First-principles data

Task: estimate the GW (G0W0 from r2SCAN) result for O3RbV [Pbcm].
Answer: theoretical least direct gap 5.68 eV, quasiparticle weight at valence top 0.74, quasiparticle weight at conduction bottom 0.75, theoretical band gap with spin-orbit coupling 5.64 eV and theoretical least direct gap with spin-orbit coupling 5.68 eV
Measurements on it find a band gap of 3.1 eV (powder, 295 K, diffuse reflectance).

Q: What does r2SCAN+rVV10 with HSE06 band edges give for Se vacancy in Cd4Te2SeS [I-42m] (in the growth that favours it most) (remark: further charges may be stable)?
A: The formation energy with Fermi level in mid gap is 1.05 eV.

Q: What does DFT-r2SCAN give for CoIrMn6 [Amm2]?
A: The mean Bader charge (Mn) is 0.35 e, the mean Bader charge (Co) is -0.48 e and the mean Bader charge (Ir) is -1.64 e.

Task: estimate the r2SCAN+rVV10 result for K8TiAs4 [Fd-3m].
Answer: rms displacement along one axis at 298 K (K) 0.159 Å, rms displacement along one axis at 298 K (Ti) 0.107 Å and rms displacement along one axis at 298 K (As) 0.123 Å

Q: What does r2SCAN+rVV10 give for C10H12CoNO7P [P-1]?
A: The nearest neighbours (H–O) is 0.98 Å, the nearest neighbours (H–C) is 1.08 Å, the nearest neighbours (C–O) is 1.23 Å, the nearest neighbours (N–C) is 1.32 Å, the nearest neighbours (C–C) is 1.38 Å and the nearest neighbours (P–O) is 1.52 Å.

Task: estimate the DFT-r2SCAN result for Li3PdTe2 [Immm].
Answer: volume 22.5 Å³ per atom

Q: What does DFT-r2SCAN give for Ni9Si2Ti [P4/mmm]?
A: The states at the Fermi level per eV per atom of its element (Ti 3d) is 0.088, the states at the Fermi level per eV per atom of its element (Ni 3d) is 0.47 and the states at the Fermi level per eV per atom of its element (Si 3p) is 0.12.

Task: estimate the DFT-r2SCAN result for substitutional Mg on Ge or Si sites at the Ge/Si(111) interface (areal density 1.95 × 10¹⁴ cm⁻²).
Answer: segregation energy (from the interior of Si) -0.96 eV, segregation energy (from the interior of Ge) 0.06 eV and partition energy (inside Ge less inside Si) -1.03 eV

Q: What does DFT-r2SCAN give for cubic F3KZn?
A: The highest polar longitudinal frequency is 497 cm-1.

Q: What does r2SCAN+U+rVV10 give for Fe2I8Sr [C2/m]?
A: The Neel temperature is 37 K, the mean field temperature is 67 K, the Curie Weiss temperature is -103 K, the magnon bandwidth is 8.2 meV, the fastest magnon speed is 4.1 km/s and the slowest magnon speed is 1.8 km/s.

Task: estimate the HSE06+SOC result for hole-type charge carriers in CdCN3H6I3 [Cc].
Answer: Seebeck coefficient at 900 K (doping 1e+18 per cm³) 723 μV/K, Seebeck coefficient at 900 K (doping 1e+19 per cm³) 524 μV/K, Seebeck coefficient at 900 K (doping 1e+20 per cm³) 327 μV/K and Seebeck coefficient at 900 K (doping 1e+21 per cm³) 131 μV/K

Q: What does r2SCAN+U shifted to the HSE06 gap give for RbCaVF6 [Imma]?
A: The onset of direct absorption at 1 per μm is 6.05 eV, the theoretical onset above band gap is 2.42 eV, the onset of direct absorption at 10 per μm is 7.40 eV, the direct absorption at 589 nm is 0.00 per μm and the efficiency of an ideal solar cell 0.5 μm thick by direct absorption is 0.0 %.

Q: What does DFT-r2SCAN give for AgGeTm [P-62m]?
A: The shear modulus is 59.5 GPa, the Young's modulus is 148 GPa, the Poisson ratio is 0.24, the density is 9.73 g/cm³, the hydrostatic bulk modulus is 96.4 GPa and the universal anisotropy index is 0.05.

Task: estimate the r2SCAN+rVV10 result for a film of Ga2Te5(121) [I4/m] on CdSnAs2(100) [I-42d].
Answer: work of separation 0.47 J/m², shortest distance across 2.41 Å and interface dipole 0.41 eV

Q: What does DFT-r2SCAN give for YTiNi2 [P4/mmm]?
A: The states at the Fermi level per eV per atom of its element (Y 4d) is 0.71, the states at the Fermi level per eV per atom of its element (Ti 3d) is 0.66 and the states at the Fermi level per eV per atom of its element (Ni 3d) is 0.37.

Q: What does DFT-r2SCAN give for Cu2S3SiTeZn [Cm] (calculated at 300 K)?
A: The cubic forces at classical thermal displacements percent of harmonic is 20, the four phonon percent of heat carrying phonons scattering is 13 and the tunnelling percent of conductivity is 2.